DFT results

formula & symmetry & system & method & remark & result & observed \\
\hline
MoLa$_{3}$O$_{7}$(110) surface & Cmcm & terminated by a half layer of O over 2 O and La and, on the other side, terminated by a half layer of O over 3 O & r²SCAN+U & - & mean surface energy 0.79 J/m²; filled surface states above valence top 0.48 eV; mean tensile surface stress averaged over directions 1.1 N/m & - \\
Ga2Al3P4As & Imm2 & at 2 GPa & hybrid DFT (HSE06) & - & lattice constant a 3.870 Å; lattice constant b 3.871 Å; lattice constant c 27.34 Å; density 3.398 g/cm³; mean distance to the nearest neighbour 2.363 Å; shortest distance from P to its first shell of neighbours 2.356 Å & - \\
Ga(SO4)F & C2/c & - & DFT (r2SCAN) & - & rms displacement along one axis at 0 K (Ga) 0.037 Å; rms displacement along one axis at 0 K (S) 0.039 Å; rms displacement along one axis at 0 K (O) 0.059 Å; rms displacement along one axis at 0 K (F) 0.060 Å & - \\
Ga2Te2Se & Cc & - & r²SCAN+rVV10 & without LO-TO splitting & highest zone-center phonon 244 cm⁻¹ & - \\
Rh2PtZn & Cm & - & DFT (r2SCAN) & - & interband ε2 (3 eV) 15; interband ε2 (5 eV) 5.4 & - \\
Au$_{6}$PdTi$_{2}$ & C2/m & - & DFT (r2SCAN) & - & magnetic moment 0.00 μB per atom & - \\
amorphous Si91La9 oxide & - & - & r²SCAN+rVV10 & a learned potential made the glass; the cells have voids & density 2.67 g/cm³ & - \\
PdPt$_{2}$NiSi$_{4}$ & Pm & - & DFT-PBEsol & - & density 9.863 g/cm³; mean distance to the nearest neighbour 2.371 Å; lattice constant a 5.441 Å; lattice constant b 3.513 Å; lattice constant c 5.882 Å; β of the conventional cell 90.24 ° & - \\
RbCoPuCl6 & P312 & - & r²SCAN+U & - & field gradient Vzz (Rb) -2.49 ×10²¹ V/m²; field gradient's asymmetry (Rb) 0.08; quadrupole coupling size (Rb) 8.04 MHz; highest NQR line (Rb) 4.02 MHz; field gradient Vzz (Co) 7.97 ×10²¹ V/m²; field gradient's asymmetry (Co) 0.04 & - \\
Ca$_{2}$SbN$_{3}$ & C2/m & - & DFT (r2SCAN) & - & calculated band gap 1.65 eV & - \\
cubic hafnium(IV) nitride & - & -1.5% biaxial strain in the (110) plane & rMS-RPBEl & - & calculated band gap 1.08 eV & unstrained Hf3N4 (I-43d): band gap 2.05 eV (soft X-ray absorption and emission spectroscopy) \\
KTe$_{6}$ & C2/c & - & r²SCAN+rVV10 & - & states at the Fermi level per eV per atom of its element (Te 5s) 0.008; states at the Fermi level per eV per atom of its element (Te 5p) 0.14 & - \\
zirconium dioxide (ZrO$_{2}$) & Pca2$_{1}$ & Ni$_{\mathrm{Zr}}$ & r²SCAN with HSE06 band edges & further charges may be stable & unpaired electrons (charge +2) 0.00; unpaired electrons (charge +1) 1; unpaired electrons (charge 0) 0.00; unpaired electrons (charge -1) 1; unpaired electrons (charge -2) 2; unpaired electrons (charge -4) 0.00 & - \\
ordered BeGe$_{0.5}$Si$_{0.5}$As$_{2}$ & P2$_{1}$ & - & r²SCAN+rVV10 & - & energy above competing phases 14 meV/atom & - \\
ordered Si$_{0.5}$Ge$_{0.25}$Sn$_{0.25}$ & R3m & at 8 GPa & DFT-PBEsol & - & volume 21.8 Å³ per atom & - \\
Tl$_{3}$Eu(111) surface & Pm$\bar{3}$m & 8.2 Å film & DFT-PBEsol & - & magnetic moment 1.79 μB per atom & - \\
Sr2FeNpO6 & P21/c & - & r²SCAN+U & - & hole mass (along a) 2.2 m_e; hole mass (along b) 2.4 m_e & - \\
cubic BaF$_{2}$(111) deposited on tetragonal Bi$_{2}$O$_{2}$Se(103) & - & - & r²SCAN+rVV10 & - & work of separation 0.574 J/m²; shortest distance across 2.42 Å; interface dipole -0.614 eV & - \\
MoS$_{2}$ monolayer–a-Ti$_{0.9}$Al$_{0.1}$O$_{1.95}$ interface & - & - & r²SCAN with hybrid band edges & a learned potential made the glass; this method failed its lab check & hole barrier 2.288 eV & - \\
K6MgCl8 & Fm-3m & - & hybrid DFT (HSE06) & - & calculated least direct gap 6.30 eV & - \\
InB$_{4}$Sb$_{5}$ & Cm & Al$_{\mathrm{B}}$ (site 2 of 2), 1 in 12 & r²SCAN+SOC & - & density of states within about 0.4 eV of the Fermi level 0.080 states/eV per atom & - \\
ZnMnGa4Se8 & P-4 & - & r²SCAN+rVV10 & - & mean spins with what they induce (Mn) 5 μB & - \\
ZrBaN$_{2}$ & I$\bar{4}$2d & - & DFT-PBEsol & - & lowest optical phonon at the zone centre (negative if imaginary) 101.6 cm⁻¹; mean electronic relative permittivity 6.993; long-wavelength refractive index (mean over directions) 2.644; birefringence (extraordinary less ordinary index) -0.152 & - \\
NdMnGe & P4/nmm & - & DFT (r2SCAN) & - & quadrupole coupling size (Ge) 9.07 MHz; highest NQR line (Ge) 1.51 MHz & - \\
InZnCa$_{4}$ & C2/c & - & DFT (r2SCAN) & - & interband ε2 (0.5 eV) 73; interband ε2 (0.75 eV) 63; interband ε2 (1 eV) 37; interband ε2 (1.25 eV) 25; interband ε2 (1.5 eV) 21; interband ε2 (2 eV) 9.7 & - \\
wadsleyite (magnesium orthosilicate) & Imma & negative charge carriers (e⁻) & r²SCAN+SOC & - & highest power factor over relaxation time (300 K) 2.7 ×10¹⁰ W/(m K² s); highest power factor over relaxation time (600 K) 7.4 ×10¹⁰ W/(m K² s); highest power factor over relaxation time (900 K) 13 ×10¹⁰ W/(m K² s) & - \\
CaLa2Ta2N6 & I4/mmm & - & r²SCAN shifted to the HSE06 gap & - & calculated onset above band gap 0.80 eV; direct absorption at 589 nm 9.4 per μm; efficiency of an ideal solar cell 0.5 μm thick by direct absorption 12.3 % & - \\
ordered Cd$_{0.25}$Hg$_{0.25}$Zn$_{0.5}$S & P3m1 & - & DFT-PBEsol & - & volume 22.0 Å³ per atom & - \\
SnK$_{4}$O$_{3}$ & Pbca & - & r²SCAN shifted to the HSE06 gap & - & refractive index at long wavelengths 1.85; electronic permittivity 3.40; refractive index at 589 nm 1.94; birefringence at long wavelengths 0.045; birefringence at 589 nm 0.073; Abbe number 9.9 & - \\
Be$_{2}$MgTe$_{3}$ & Cc & - & r²SCAN+rVV10 & - & field gradient Vzz (Mg) 0.33 ×10²¹ V/m²; field gradient's asymmetry (Mg) 0.72; quadrupole coupling size (Mg) 1.61 MHz; highest NQR line (Mg) 0.447 MHz & - \\
CuP$_{4}$Se$_{3}$Cl & P2$_{1}$/c & - & r²SCAN+rVV10 & - & hole mass (along b) 1.7 m_e; hole mass (at 2° from the normal to the bc plane) 2.8 m_e; hole mass (at 2° from c) 3.9 m_e & - \\
ZnSrTl$_{2}$F$_{6}$ & C2/m & - & DFT (r2SCAN) & - & formation energy -2.78 eV per atom & - \\